Calculations on tetragonal AgCu₈ (I4/mmm, #139) (+2.4% biaxial strain in the (001) plane) with EAM (force field) yield a lowest Γ-point phonon frequency excluding acoustic modes (imaginary reported as negative) of 60.64 cm⁻¹.

Calculations on tetragonal Tl₂CrCl₅ (P4/mmm, #123) with r2SCAN+U+rVV10 yield a mean energy of the filled chlorine 3p states measured from the valence band edge of -1.91 eV.

Calculations on Nb₂CAs MAX phase (P6₃/mmc, #194) with r2SCANh yield a formation energy per atom of -0.8 eV/atom.

With HSE06, we obtain for the Ga_Al–Sc_Al pair in 2H-AlN (remark: at or just beyond a band edge in HSE06) an E(1-/0) - E_VBM of 5.73 eV and an E_CBM - E(1-/0) of -0.13 eV.

With r2SCAN+U, we obtain for tetragonal Mn₂GaO₄ (P4₁22, #91) a total magnetic moment per atom of 0.0 μB/atom.

Calculations on hexagonal ordered Zr₀.₅Ti₀.₅B₂ (P6/mmm, #191) (1 + 1 superlattice) with r2SCAN+SOC yield a ρλ product along [001] of 29.85 10⁻¹⁶ Ω m².

With r2SCAN, we obtain for tetragonal Ni₂ZnAl (P4/mmm, #123) an imaginary part of the interband dielectric function at 0.5 eV of 34, an imaginary part of the interband dielectric function at 0.75 eV of 11, an imaginary part of the interband dielectric function at 1 eV of 8.9, an imaginary part of the interband dielectric function at 1.25 eV of 9.6, an imaginary part of the interband dielectric function at 1.5 eV of 10 and an imaginary part of the interband dielectric function at 2 eV of 9.9.

Calculations on white tin (Sn) with HSE06 yield a computed band gap of 0.0 eV. In experiments on it, the band gap is 0 eV (a metal, no gap).

Calculations on Ca3RhN3 (P63/m) with r2SCAN yield a Ca 3d PDOS at EF (states/eV/Ca atom) of 0.25, a Rh 4d PDOS at EF (states/eV/Rh atom) of 1.08 and a N 2p PDOS at EF (states/eV/N atom) of 0.53.

Calculations on PdCuAuZn (F-43m) with r2SCAN yield a volume-normalised absorption cross-section of a small spherical particle in water over 400–700 nm of 31 μm²/μm³ and a volume-normalised absorption cross-section of a small spherical particle in water over 700–1350 nm of 2.8 μm²/μm³.

With r2SCAN, we obtain for Cs3HgH5 (I4/mcm) a computed direct band gap with SOC of 3.18 eV.

Calculations on As on Sn's site in Ta2FePtSn2 (I-42d) with r2SCAN with HSE06 band edges (remark: further charges may be stable) yield an E(0/1+) - E_VBM of 1.40 eV and an E_CBM - E(0/1+) of 0.01 eV.

With r2SCAN+U, we obtain for CsCrSnF6 (Cm) an electron effective mass of 6.30 m0.

Calculations on the Va_Sn defect in cubic Sr₆SnO₈ (Fm3̄m, #225) (in the growth that favours it most) with r2SCAN with HSE06 band edges yield a defect formation energy ΔHD,q (q = +4, EF = EV) of 3.24 eV, a defect formation energy ΔHD,q (q = +3, EF = EV) of 2.83 eV, a defect formation energy ΔHD,q (q = +2, EF = EV) of 3.82 eV, a defect formation energy ΔHD,q (q = +1, EF = EV) of 4.67 eV, a defect formation energy ΔHD,q (q = -1, EF = EV) of 7.38 eV and a defect formation energy ΔHD,q (q = -2, EF = EV) of 8.93 eV.

Calculations on tetragonal CaMg₆ZnO₈ (P4/mmm, #123) (at 600 K) with r2SCAN yield a phonon thermal conductivity (κph) of 5.8 W m-1 K-1, an isotopically pure lattice thermal conductivity of 5.8 W m-1 K-1, a lattice thermal conductivity including grain-boundary scattering (100 nm grains) of 4.0 W m-1 K-1, a thermal diffusivity of the lattice of 1.5 mm²/s, a constant-volume volumetric heat capacity ρc_v of 3.86 MJ/(m³ K) and a heat-capacity-weighted anharmonic phonon linewidth as a percentage of frequency of 5.5.

With PBEsol+U, we obtain for Ca3Ru2O7 (Cmc21) (remark: signs depend on the cell's orientation) a piezoelectric matrix element e34 (stress-charge form) of 0.03 C/m² and a piezoelectric matrix element e36 (stress-charge form) of 0.03 C/m².

Calculations on MgFe2B6 (Immm) with r2SCAN yield a Bader volume averaged over Mg sites of 5.5 Å^3, a Bader volume averaged over Fe sites of 8.9 Å^3 and a Bader volume averaged over B sites of 8.8 Å^3.

With r2SCAN, we obtain for tetragonal ordered V₂Ga₀.₅Al₀.₅ (P4/mmm, #123) a Bader volume averaged over V sites of 13.1 Å^3, a Bader volume averaged over Ga sites of 16.9 Å^3 and a Bader volume averaged over Al sites of 14.8 Å^3.

Calculations on the Zn_In defect in tetragonal MgIn₂SnAs₄ (I4̄2m, #121) (in the growth that favours it most) with r2SCAN+rVV10 with HSE06 band edges yield an E_form (EF at midgap) of 0.64 eV.

With PBEsol, we obtain for rhombohedral GaAl₃SbAs₃ (R3m, #160) (-3.6% uniaxial strain along [1-100], other dimensions held) (remark: doubtful: the gap is so narrow that the bands may be crossed or inverted) a computed minimum direct band gap of 0.540 eV.

Calculations on trigonal LiVMoF₆ (P3̄1c, #163) with r2SCAN+U yield a mh (∥ ab) of 32 m0 and a c-axis hole mass mh,c of 12 m0.

Calculations on hübnerite (MnWO₄) (temperature: 300) with Boltzmann equation in PET-OMat, on a structure that the potential relaxed and DFT didn't (remark: without scattering by spins) yield a lattice thermal conductivity along the b axis at 300 K from the Boltzmann transport equation with a machine-learning potential of 3.86 W m-1 K-1 and a c-axis lattice thermal conductivity at 300 K from the Boltzmann transport equation with a machine-learned potential of 7.39 W m-1 K-1.

With r2SCAN, we obtain for orthorhombic Ba₃Ni₃Ga₈ (Immm, #71) an imaginary part of the interband dielectric function at 3 eV of 12 and an imaginary part of the interband dielectric function at 5 eV of 7.4.

Calculations on the Fe_Li defect in tetragonal CsLiHgTe₂ (I4̄m2, #119) with r2SCAN+rVV10 with HSE06 band edges (remark: further charges may be stable) yield a 0–0 transition energy for electron capture starting from charge state +2 of 1.02 eV, an E_rel (e⁻ capture at q = +2) of 0.21 eV, a mean phonon energy of the q → q − 1 electron-capture transition with q = +2 of 18 meV, a HR factor S, lower limit (e⁻ capture, charge state +2) of 12.1, a classical electron capture barrier ΔEb (initial charge +2) of 0.77 eV and a luminescence peak if a centre of charge +2 captures an electron radiatively of 0.81 eV.